DFT results

Q: What does DFT-r2SCAN give for Ni<sub>2</sub>PdPt<sub>8</sub> (C2/m, no. 12)?
A: The absolute value of the spin moment μ<sub>S</sub> at the Ni site (SOC included) is 1.08 μ_B, the absolute value of the spin moment μ<sub>S</sub> at the Pd site (SOC included) is 0.15 μ_B and the total m<sub>s</sub> (with SOC) is 4.01 μB per formula unit.

Task: estimate the derived from HSE06, and from the study of self-trapping (r2SCAN, with the carrier's self-interaction removed), with any spin-orbit correction result for Rb<sub>3</sub>Bi<sub>2</sub>V<sub>3</sub>O<sub>12</sub> (C2/c, no. 15).
Answer: theoretical energy gap, corrected for any spin-orbit coupling, minus the depth of the self-trapped electron state below the CBM 2.07 eV

Q: What does r2SCAN+U give for BaLa<sub>4</sub>Co<sub>5</sub>O<sub>15</sub> (P-1, no. 2)?
A: The electron mass 18° off the a-axis is 1.4 m_0, the effective electron mass at 17° to the ab-plane normal is 3.4 m_0 and the electron effective mass at 13° from [1−10] is 5.7 m_0.

Task: estimate the DFT-r2SCAN result for Ti<sub>3</sub>VPt<sub>12</sub> (P4/mmm, no. 123).
Answer: mean Bader basin volume V<sub>Bader</sub> of Ti 8.8 Å^3, mean Bader basin volume V<sub>Bader</sub> of V 9.4 Å^3 and mean Bader basin volume V<sub>Bader</sub> of Pt 17.1 Å^3

Task: estimate the r2SCAN+rVV10 result for C<sub>12</sub>H<sub>17</sub>NO<sub>4</sub> (C2/c, no. 15).
Answer: EFG V<sub>zz</sub> (N) -0.24 ×10²¹ V/m², quadrupole asymmetry parameter for nitrogen 0.80, magnitude of e²qQ/h at the N site 0.116 MHz and highest-frequency N NQR line 0.110 MHz

Q: What does DFT-r2SCAN give for Sc6AlN7 (Immm) (-0.8% biaxial strain in the (001) plane)?
A: The average volume per atom is 10.8 A^3/atom.

Q: What does DFT-r2SCAN give for Ba<sub>2</sub>RhPdSn<sub>4</sub> (Amm2, no. 38)?
A: The average volume per atom is 27.3 A^3/atom.

Task: estimate the vdW-DF3-opt2 result for α-BiFeO<sub>3</sub>.
Answer: bulk modulus 114 GPa
In the lab, BiFeO3 (R3c) shows a bulk modulus of 100 GPa (powder, synchrotron XRD in a diamond anvil cell at room temperature).

Task: estimate the r2SCAN+rVV10 result for C13H13ClN4O6 (P-1).
Answer: EFG V<sub>zz</sub> (Cl) 1.08 ×10²¹ V/m², quadrupole asymmetry parameter for chlorine 0.12, magnitude of e²qQ/h at the Cl site 2.14 MHz and highest-frequency Cl NQR line 1.07 MHz

Task: estimate the DFT-r2SCAN result for Sr<sub>2</sub>Au<sub>3</sub>Zn<sub>4</sub>Sn (P-4m2, no. 115).
Answer: Fermi-level DOS including spin-orbit effects 0.43 per eV per atom

Q: What does r2SCAN with HSE06 band edges give for La<sub>2</sub>Sb on top of AlGaN<sub>2</sub>(10-10) (remark: this method failed its lab check)?
A: The Schottky barrier to the conduction band is 1.41 eV and the Schottky barrier to the valence band is 2.77 eV.

Task: estimate the r2SCAN+rVV10 result for La<sub>8</sub>As<sub>4</sub>PSe<sub>3</sub> (R-3m, no. 166).
Answer: nearest-neighbour bond length d(La–As) 3.03 angstrom, nearest-neighbour bond length d(La–P) 3.03 angstrom and nearest-neighbour bond length d(La–Se) 3.09 angstrom

Q: What does r2SCAN+rVV10 give for TaSeS (Pnma, no. 62) (without spin polarization)?
A: The ρ is 7.72 g/cm^3, the cohesive energy is 5.77 eV per atom and the density of states at the Fermi level is 0.777 per eV per atom.

Q: What does r2SCAN+rVV10 give for LiBa<sub>2</sub>BiO (P4/mmm, no. 123)?
A: The bulk modulus is 43 GPa.

Task: estimate the r2SCAN with HSE06 band edges result for N vacancy in InGa3N4 (P-43m).
Answer: full width at half maximum of the emission band at 300 K for electron capture at charge +2 0.47 eV

Q: What does DFT-r2SCAN give for MgZr<sub>9</sub>In<sub>2</sub> (P4/mmm, no. 123)?
A: The Zr 4d electron count per atom (filled states) is 3.2, the normalized first moment of the occupied Zr 4d projected density of states about E<sub>F</sub> is -1.32 eV, the In 5s electron count per atom (filled states) is 1.1, the normalized first moment of the occupied In 5s projected density of states about E<sub>F</sub> is -6.24 eV, the In 5p electron count per atom (filled states) is 2.5 and the normalized first moment of the occupied In 5p projected density of states about E<sub>F</sub> is -2.28 eV.

Q: What does DFT-HSE06 give for the (101) surface of Sr5Ga6O14 (P21/c) (ending in half a plane of O over half a plane of O and O, from the bulk band edges)?
A: The surface ionization potential is 6.77 eV.

Task: estimate the DFT-r2SCAN result for Ca<sub>4</sub>Ag<sub>2</sub>N (I4<sub>1</sub>/amd, no. 141).
Answer: 450 nm reflectance 46 %, 550 nm reflectance 47 %, 633 nm reflectance 39 % and 650 nm reflectance 37 %

Task: estimate the DFT-r2SCAN result for Hf<sub>3</sub>Al<sub>3</sub>C<sub>5</sub> (P6<sub>3</sub>/mmc, no. 194).
Answer: Fermi-level DOS including spin-orbit effects 0.08 per eV per atom and E<sub>coh</sub> with spin-orbit coupling 6.80 eV per atom

Q: What does r2SCAN+U give for GeV<sub>3</sub>O<sub>9</sub> (P4/ncc, no. 130)?
A: The highest magnetic moment on any atom is 0.67 μ_B, the spontaneous magnetization is 0.00 T and the FM stabilisation energy against the most favourable competing order is -2 meV per magnetic atom.

Q: What does r2SCAN+U shifted to the HSE06 gap give for Mg<sub>2</sub>Cr<sub>3</sub>O<sub>8</sub> (P-1, no. 2)?
A: The refractive index n (λ → ∞) is 2.37, the electronic dielectric constant is 5.60, the real part of the complex refractive index at 589 nm is 2.91, the long-wavelength refractive-index anisotropy is 0.583, the Δn at 589 nm is 1.268 and the absorption threshold for vertical transitions at α = 1 μm⁻¹ is 2.03 eV.

Task: estimate the DFT-r2SCAN result for BaSnO<sub>2</sub> (P2<sub>1</sub>/c, no. 14).
Answer: Ba 5p electron count per atom (filled states) 5.9, occupied Ba 5p band center relative to the valence band maximum -12.50 eV, Sn 5s electron count per atom (filled states) 1.4, occupied Sn 5s band center relative to the valence band maximum -4.90 eV, Sn 5p electron count per atom (filled states) 1.4 and occupied Sn 5p band center relative to the valence band maximum -2.99 eV

Task: estimate the DFT-PBEsol result for K<sub>3</sub>ClBr<sub>2</sub> (P-3m1, no. 164) (at 0.5 GPa).
Answer: lowest ω<sub>opt</sub>(Γ) (< 0 if imaginary) 60.16 1/cm, one-third of the trace of the high-frequency dielectric tensor 2.581, isotropically averaged refractive index n(λ → ∞) 1.607 and optical anisotropy Δn (n<sub>e</sub> − n<sub>o</sub>) -0.003

Q: What does r2SCAN+rVV10 give for the (11-20) surface of wurtzite HgSe (P63mc) (ending in HgSe over HgSe)?
A: The surface energy σ is 0.27 J/m².